Calculated properties

| compound | symmetry | system | theory | remark | highest phonon wavenumber at q = 0 (without LO–TO splitting) [cm-1] | experimental value |
|---|---|---|---|---|---|---|
| AgBiBr$_6$Cs$_2$ | Fm-3m | pressurized to 2 GPa | GGA-PBEsol | without LO-TO splitting | 196 | AgBiBr6Cs2 (Fm-3m) at ambient pressure: highest zone-centre phonon = 177.3 cm⁻¹ (single crystal, multi-wavelength Raman spectroscopy) |
| AuBi$_2$Ga | R3m | pressurized to 1.5 GPa | r²SCAN | without LO-TO splitting | 179 | - |
| TiSi2C3 | P3m1 | - | r²SCAN | without LO-TO splitting | 834 | - |
| FeTi6TaO16 | C2/m | - | r²SCAN+U | without LO-TO splitting | 845 | - |
| HNaS | P2$_1$/m | - | r²SCAN | without LO-TO splitting | 2635 | - |